Simulation summary

compound & space group & case & functional & remark & result & expt. \\
\hline
BaCoOS & #63 & - & r2SCAN meta-GGA & - & Vzz(Ba) -6.04 ×10²¹ V/m²; asymmetry parameter of the electric field gradient at Ba 0.22; Ba quadrupolar coupling magnitude 34.5 MHz; highest zero-field quadrupole resonance frequency of the Ba nuclei 17.4 MHz; Vzz(Co) -2.77 ×10²¹ V/m²; asymmetry parameter of the electric field gradient at Co 0.10 & - \\
CuP4S3I & Cmce & - & r2SCAN+rVV10 & - & stiffness coefficient c44 9.1 GPa; stiffness coefficient c55 11.9 GPa; stiffness coefficient c66 15.5 GPa & - \\
BaEr4Si5O17 & #11 & - & r2SCAN meta-GGA & - & stiffness coefficient c44 48.1 GPa; stiffness coefficient c55 66.2 GPa; stiffness coefficient c66 69.5 GPa; stiffness coefficient c15 9.0 GPa; stiffness coefficient c25 19.3 GPa; stiffness coefficient c35 -18.3 GPa & - \\
Ba5P4 & #64 & - & DD-RSH-CAM & - & calculated bandgap energy 1.63 eV & - \\
LaScS3 & Pnma & - & r2SCAN meta-GGA & - & shear modulus 38.2 GPa; modulus of elasticity 98.7 GPa; Poisson ratio (ν) 0.29; ρ_calc 4.07 g/cm^3; B 78.2 GPa; universal anisotropy factor AU 0.28 & - \\
Sr3SiO5 & #130 & (100) facet, Sr-terminated, with O beneath, from the bulk band edges & HSE06 hybrid DFT & - & surface ionization potential (IP) 4.41 eV & - \\
CaY2Te3 & P-3m1 & - & r2SCAN+rVV10 & - & B0 57 GPa & - \\
ordered PtHg0.2Zn0.8 & #83 & - & r2SCAN meta-GGA & - & ρ_calc 15.99 g/cm^3; energy relative to competing phases 53 meV per atom; cohesion energy 3.93 eV per atom; total DOS at the Fermi energy 0.23 per eV per atom & - \\
ordered CrS1.5Se0.5 & #156 & neutral vacancy on the Se sublattice, supercell size: 24 atoms & LAK & doubtful: the cells may be in different spin or electronic states, so their differences needn't come from the stated change & net spin magnetisation per cell 6 μ_B & - \\
BiSc3Te2 & #194 & (20-21) facet & r2SCAN meta-GGA & - & surface energy per unit area 0.78 J/m2 & - \\
TiPd4Au5 & #2 & - & r2SCAN meta-GGA & - & Vzz(Ti) 1.29 ×10²¹ V/m²; asymmetry parameter of the electric field gradient at Ti 0.42; Ti quadrupolar coupling magnitude 7.72 MHz; highest zero-field quadrupole resonance frequency of the Ti nuclei 1.62 MHz & - \\
TiSeS & #164 & (0001) facet & r2SCAN+rVV10 & - & surface ionization potential (IP) 5.76 eV & - \\
orthorhombic V2O5 & #59 & - & revPBE+D3 & - & a 3.545 Å; lattice constant b 11.613 Å; lattice parameter c 4.416 Å & a = 3.564, b = 11.512, c = 4.368 Å (292 K, diffraction, on the paper's own axes) \\
ScPd2Pb & Fm-3m & (110) surface, 9.3 Å film & HSE06 hybrid DFT & - & electronic density of states near the Fermi level (within about 0.2 eV) 0.444 states/eV per atom & - \\
RuCuZn2 & Pm-3m & - & PBEsol+DMFT & - & largest local d moment surviving at long times in the paramagnet 0.528 μ_B; largest instantaneous d-shell magnetic moment 1.488 μ_B; QP mass enhancement 1.345 & - \\
Mg3RhGa4 & #12 & - & r2SCAN meta-GGA & - & bare plasma frequency ωpl 4.77 eV; square root of the mean-square Fermi velocity 7.55 ×10⁵ m/s; product of resistivity and mean free path 17.5 ×10⁻¹⁶ Ω m²; minimum unscreened plasma frequency 3.93 eV; largest intraband plasma frequency 5.90 eV; product of bulk resistivity and mean free path (ρ0λ) along the optimal axis 12.3 ×10⁻¹⁶ Ω m² & - \\
Pm-3m HfIr3(111) on P63/mmc MoS2(0001) & - & - & r2SCAN+rVV10 & this method failed a lab check: work of separation & work of separation 1.88 J/m2 & - \\
Mo6IrPt & P4/mmm & - & DFT (PBEsol) & - & C33 386.6 GPa; C44 167.7 GPa; νH 0.325; isotropic aggregate VP 5.817 km s⁻¹; polycrystalline shear wave velocity 2.965 km s⁻¹; θD from the mean sound velocity 400.6 K & - \\
TiOCl & #59 & - & r2SCAN+U+rVV10 & without LO-TO splitting & ω_max(Γ) 598 cm⁻¹ & - \\
Sc6CN2 & #12 & - & r2SCAN meta-GGA & - & Vzz(C) 0.78 ×10²¹ V/m²; asymmetry parameter of the electric field gradient at C 0.34; Vzz(N) 0.78 ×10²¹ V/m²; asymmetry parameter of the electric field gradient at N 0.49; N quadrupolar coupling magnitude 0.387 MHz; highest zero-field quadrupole resonance frequency of the N nuclei 0.337 MHz & - \\
δ-Al3Ni2 & - & [11-20] axis strained uniaxially by -1% & r2SCAN meta-GGA & - & electronic density of states near the Fermi level (within about 0.2 eV) 0.233 states/eV per atom; E_strained − E_unstrained 0.985 meV per atom; uniaxial stress (+ tensile, − compressive) -2.360 GPa & - \\
AgBC4N4 & #215 & [111] axis strained uniaxially by +0.75% & r2SCAN meta-GGA & - & lowest zone-center optical phonon frequency (negative if imaginary) 39.68 cm⁻¹; one-third of the trace of the high-frequency dielectric tensor 2.434; zero-frequency electronic refractive index (directional average) 1.560; ne − no 0.006 & - \\
Ba2Au4InGe3 & P-4m2 & - & r2SCAN meta-GGA & - & optical reflectivity R at 450 nm 49 %; optical reflectivity R at 550 nm 51 %; optical reflectivity R at 633 nm 53 %; optical reflectivity R at 650 nm 54 % & - \\
BaTeS3 & Pnma & - & r2SCAN+rVV10 & - & root-mean-square displacement of sulfur atoms along a at 298 K 0.137 Å; rms vibrational amplitude of S in the b direction at 298 K 0.137 Å; r.m.s. amplitude of thermal vibration of S along the c-axis at T = 298 K 0.129 Å & - \\